Promethium (Pm)
Ionization energy: 5.58 eV

Samarium (Sm)
Ionization energy: 5.64 eV